First-principles data

ZrBrCl (C2/m) by r2SCAN+rVV10 => calculated density 4.79 g cm⁻³, cohesive energy (E_coh) 4.66 eV atom⁻¹
epsilon-GaSe, atomically thin sheet, thickness 1 layer by DFT (LDA) => cleaving energy 0.1 J/m^2
ZnSc2S4 (Fd-3m) by hybrid DFT (HSE06) => calculated E_gap 1.6 eV [lab value: optical gap 2.1 eV (spinel, optical absorption)]
α-Ca by DFT (r2SCAN) => electronic density of states near the Fermi level (within about 0.4 eV) 1.030 states/eV per atom
InAuCuSb (P3m1) by DFT-PBEsol => E_form -0.1 eV atom⁻¹
CsTmS2 (P6_3/mmc), temperature: 300 by DFT (r2SCAN) => max. principal κ_L (300 K, BTE, r2SCAN) 4.59 W/(m·K), isotropic average of the lattice thermal conductivity tensor at 300 K without isotopic disorder (phonon Boltzmann equation, r2SCAN meta-GGA) 3.91 W/(m·K), four-phonon scattering rate of heat-carrying phonons normalized to their total rate at 300 K (Boltzmann equation, r2SCAN functional) 11 %, phonon MFP at 50% of cumulative κ_L at 300 K from the Boltzmann transport equation with r2SCAN 26.0 nm
enargite Cu3AsS4 by DFT (r2SCAN) => calculated density 4.52 g cm⁻³, cohesive energy (E_coh) 3.58 eV atom⁻¹ [lab value: density 4.45 g/cm³ (enargite, specific gravity)]
In2SeS (Cm), sheet, 1 layer by PET-OMat-S+D3(BJ) (machine-learned potential) => cleaving energy 0.3 J/m^2
PbCu2GeS4 (P3_121), (0001)-oriented surface, against: CdTe by r2SCAN+rVV10 => surface ionization potential (semilocal DFT) 4.62 eV, surface electron affinity at the semilocal level 3.34 eV
Na3Sr2Bi5Ni2O18 (Cm) by r2SCAN+U => V/N 15 A^3/atom
Tl4SrV2O8 (Pnnm) by r2SCAN+rVV10 => calculated density 6.98 g cm⁻³, energy above the convex hull of competing phases 54 meV per atom, cohesive energy (E_coh) 5.01 eV atom⁻¹
Ba2B3S6I (R32) by HSE06, of the electrons alone, at long wavelengths => birefringence Δn 0.324, index of refraction 1.905
AsGaSe2Te (R3m) by optB88-vdW => V/N 26 A^3/atom
face-centered cubic Al by DFT (r2SCAN) => room-temperature resistivity 2 μΩ·cm [lab value: resistivity 2.7 μΩ cm (fcc, bulk)]
Ba2YTaO6 (Fm-3m) by DFT-PBEsol => calculated E_gap 3.4 eV [lab value: band gap 4.6 eV (powder, diffuse reflectance)]
rock-salt NbC (Fm-3m), -1.2% uniaxial strain along [110] by DFT (r2SCAN) => lowest optical phonon frequency at Γ (imaginary shown as negative) 508.3 cm⁻¹